compound & symmetry & system & theory & remark & result & experimental value \\
\hline
Ag3SbSe4 & #31 & point defect Sb_Ag, 2a site, fractional coordinates 0, 0.16, 0, growth limit where the defect forms most readily & r2SCAN+rVV10 with HSE06 band edges & further charges may be stable; From another starting structure this defect rearranged the whole cell, so a lower form exists, its energies are upper limits, and its levels may be wrong & defect formation energy E^f for a mid-gap Fermi level 1.40 eV & - \\
InZnON & #26 & - & r2SCAN + spin-orbit coupling & The undoped crystal's own electrons and holes change the coefficient by 10 μV/K or more up to 10¹⁸ per cm³ at 300 K, up to 10¹⁹ at 600 K and up to 10²⁰ at 900 K, and the second set's often at heavier doping and lower temperature too. Those values, of which some even have their sign reversed, hang on the gap, and on giving electrons and holes the same relaxation time. r2SCAN usually makes a gap too narrow. HSE06 gives these bands a gap of 1.10 eV & intrinsic a-axis conductivity per unit relaxation time (σ_a/τ) at room temperature 0.075 ×10¹⁸ per Ω m s; intrinsic a-axis conductivity per unit relaxation time (σ_a/τ) at T = 600 K 0.92 ×10¹⁸ per Ω m s; intrinsic a-axis conductivity per unit relaxation time (σ_a/τ) at T = 900 K 2.5 ×10¹⁸ per Ω m s; undoped electrical conductivity over relaxation time along the b axis at room temperature 0.057 ×10¹⁸ per Ω m s; undoped electrical conductivity over relaxation time along the b axis at 600 K 0.75 ×10¹⁸ per Ω m s; undoped electrical conductivity over relaxation time along the b axis at 900 K 2.1 ×10¹⁸ per Ω m s & - \\
crystalline HfMoN2/ZrO2 interface, interfacial oxygen 7 nm⁻² & - & - & r2SCAN with HSE06 band edges & a learned potential made the glass; doubtful & p-type barrier height 2.988 eV & - \\
Al3Hf3C5 & #194 & point defect V_C^0, 4e (0, 0, 0.15), C-rich environment & r2SCAN meta-GGA & - & formation energy before relaxation 2.86 eV & - \\
rock-salt CaSe & Fm-3m & Se vacancy, in the growth that favours it most & r2SCAN+rVV10 with HSE06 band edges & further charges may be stable & defect formation energy E^f for a mid-gap Fermi level -0.29 eV & - \\
boron nitride (BN) & #216 & - & DFT (PBEsol) & - & computed direct gap E_g,dir 8.805 eV & BN (hexagonal (layered), P63/mmc): smallest direct gap = 6.42 eV (film, 300 K, photocurrent excitation spectroscopy) \\
GdCuSi2 & Cmcm & - & r2SCAN meta-GGA & - & enthalpy of formation -0.62 eV/atom & - \\
BaFe2O3(OH)2·9H2O & P-1 & - & the RPA on the spins' coupling (on r2SCAN+U's orbitals) & - & RPA ferromagnetic stabilization energy -252 meV per magnetic atom & - \\
Sn3GeS4 & #6 & - & HSE06 hybrid DFT & - & high-frequency dielectric constant ε_∞ 11.6; index of refraction (n) 3.41; double refraction 0.249; optical reflectivity at photon energies below E_g 0.299; electronic polarisability 35.2 Å³ per formula unit & - \\
Bi2PdSc6 & #189 & - & r2SCAN meta-GGA & metallic, and in good metals electrons carry most of the heat & bulk-to-shear modulus ratio 1.84; longitudinal sound velocity v_L 4.49 km/s; S-wave velocity V_S 2.52 km/s; average speed of sound 2.81 km/s; Debye characteristic temperature 292 K; theoretical minimum κ_L 0.65 W/(m K) & - \\
IrLaSi & #14 & - & r2SCAN meta-GGA & - & N(E_F) with SOC 0.33 per eV per atom; spin-orbit-corrected cohesive energy E_coh 6.00 eV/atom & - \\
BaPdGe2 & R-3m & - & r2SCAN meta-GGA & - & spectral position of the reflectivity minimum 440 nm; dip reflectance 36 % & - \\